{"formula": "tetragonal Mn2B", "xc": "PBEsol+DMFT at 600 K with a fixed double counting, paramagnetic", "paramagnet's gap by DMFT [eV]": 0.0, "mass enhancement by DMFT": 1.75, "electronic heat capacity coefficient γ by DMFT, per formula unit [mJ/(mol K²)]": 10.3, "largest instantaneous local moment along one axis by DMFT [μB]": 2.10, "lasting local moment by DMFT [μB]": 0.61, "observed": "Mn2B (phase not stated): band gap 0 eV (a metal, no gap), Sommerfeld coefficient 13.761 mJ/(mol K²)"}
{"formula": "CrB-type NbB", "xc": "PBEsol+DMFT at 600 K with a fixed double counting, paramagnetic", "paramagnet's gap by DMFT [eV]": 0.0, "mass enhancement by DMFT": 1.07, "electronic heat capacity coefficient γ by DMFT, per formula unit [mJ/(mol K²)]": 1.3, "largest instantaneous local moment along one axis by DMFT [μB]": 1.68, "paramagnet's largest lasting local moment along one axis by DMFT [μB]": 0.05, "observed": "band gap 0 eV (B_f, a metal, no gap), Sommerfeld coefficient 1.55 mJ/(mol K²)"}
{"formula": "C54 TiSi2", "case": "double counting: fixed, bands: pbesol, kelvin: 600", "xc": "PBEsol+DMFT at 600 K with a fixed double counting, paramagnetic", "paramagnet's gap by DMFT [eV]": 0.0, "mass enhancement by DMFT": 1.11, "electronic heat capacity coefficient γ by DMFT, per formula unit [mJ/(mol K²)]": 2.9, "paramagnet's largest lasting local moment along one axis by DMFT [μB]": 0.07, "largest instantaneous local moment along one axis by DMFT [μB]": 1.64, "observed": "TiSi2 (face-centred orthorhombic, Fddd): band gap 0 eV (a metal, no gap), Sommerfeld coefficient 3.36 mJ/(mol K²) (single crystal, low-temperature heat capacity)"}
{"formula": "Ni3B", "sg": "Pnma", "xc": "r2SCAN+DMFT at 600 K with a fixed double counting, paramagnetic", "paramagnet's gap by DMFT [eV]": 0.0, "mass enhancement by DMFT": 1.39, "electronic heat capacity coefficient γ by DMFT, per formula unit [mJ/(mol K²)]": 7.2, "largest instantaneous local moment along one axis by DMFT [μB]": 1.01, "paramagnet's largest lasting local moment along one axis by DMFT [μB]": 0.08, "observed": "band gap 0 eV (a metal, no gap), Sommerfeld coefficient 11.2 mJ/(mol K²) (single crystal)"}
{"formula": "L10 NiPt", "sg": "P4/mmm", "xc": "PBEsol+DMFT at 600 K with a fixed double counting, paramagnetic", "paramagnet's gap by DMFT [eV]": 0.0, "mass enhancement by DMFT": 1.55, "electronic heat capacity coefficient γ by DMFT, per formula unit [mJ/(mol K²)]": 13.7, "largest instantaneous local moment along one axis by DMFT [μB]": 1.07, "paramagnet's largest lasting local moment along one axis by DMFT [μB]": 0.31, "observed": "Pt0.5Ni0.5 (alloy, disordered fcc, Fm-3m): band gap 0 eV (a metal, no gap), Sommerfeld coefficient 12.81 mJ/(mol K²) (polycrystal, disordered, low-temperature specific heat)"}
{"formula": "FeB-type MnB", "sg": "Pnma", "xc": "PBEsol+DMFT at 600 K with a fixed double counting, paramagnetic", "paramagnet's gap by DMFT [eV]": 0.0, "mass enhancement by DMFT": 3.20, "electronic heat capacity coefficient γ by DMFT, per formula unit [mJ/(mol K²)]": 21.2, "largest instantaneous local moment along one axis by DMFT [μB]": 2.27, "paramagnet's largest lasting local moment along one axis by DMFT [μB]": 1.30, "observed": "band gap 0 eV (a metal, no gap), Sommerfeld coefficient 5.48 mJ/(mol K²)"}
{"formula": "modderite (CoAs)", "case": "double counting: fixed, bands: pbesol, kelvin: 600", "xc": "PBEsol+DMFT at 600 K with a fixed double counting, paramagnetic", "paramagnet's gap by DMFT [eV]": 0.0, "mass enhancement by DMFT": 1.40, "electronic heat capacity coefficient γ by DMFT, per formula unit [mJ/(mol K²)]": 5.6, "paramagnet's largest lasting local moment along one axis by DMFT [μB]": 0.20, "largest instantaneous local moment along one axis by DMFT [μB]": 1.38, "observed": "CoAs (Pnma): band gap 0 eV (a metal, no gap), Sommerfeld coefficient 6.84 mJ/(mol K²) (from 4.5 to 7 K, from the heat capacity, on a single crystal)"}
{"formula": "Cr2GeC MAX phase", "case": "double counting: fixed, bands: pbesol, kelvin: 600", "xc": "PBEsol+DMFT at 600 K with a fixed double counting, paramagnetic", "paramagnet's gap by DMFT [eV]": 0.0, "mass enhancement by DMFT": 1.80, "electronic heat capacity coefficient γ by DMFT, per formula unit [mJ/(mol K²)]": 17.5, "paramagnet's largest lasting local moment along one axis by DMFT [μB]": 0.75, "largest instantaneous local moment along one axis by DMFT [μB]": 2.11, "observed": "Cr2GeC (Cr2AlC type, P63/mmc): band gap 0 eV (a metal, no gap), Sommerfeld coefficient 25 mJ/(mol K²) (specific heat)"}
{"formula": "CoSi", "sg": "Pnma", "xc": "PBEsol+DMFT at 600 K with a fixed double counting, paramagnetic", "paramagnet's gap by DMFT [eV]": 0.0, "mass enhancement by DMFT": 1.50, "electronic heat capacity coefficient γ by DMFT, per formula unit [mJ/(mol K²)]": 5.3, "largest instantaneous local moment along one axis by DMFT [μB]": 1.34, "paramagnet's largest lasting local moment along one axis by DMFT [μB]": 0.20, "observed": "CoSi (P213): Sommerfeld coefficient 1.3 mJ/(mol K²)"}
{"formula": "B20 MnSi", "case": "double counting: fixed, bands: pbesol, kelvin: 600", "xc": "PBEsol+DMFT at 600 K with a fixed double counting, paramagnetic", "paramagnet's gap by DMFT [eV]": 0.0, "mass enhancement by DMFT": 2.10, "electronic heat capacity coefficient γ by DMFT, per formula unit [mJ/(mol K²)]": 13.3, "paramagnet's largest lasting local moment along one axis by DMFT [μB]": 0.80, "largest instantaneous local moment along one axis by DMFT [μB]": 2.05, "observed": "MnSi (P213): band gap 0 eV (a metal, no gap), Sommerfeld coefficient 36.4 mJ/(mol K²) (heat capacity)"}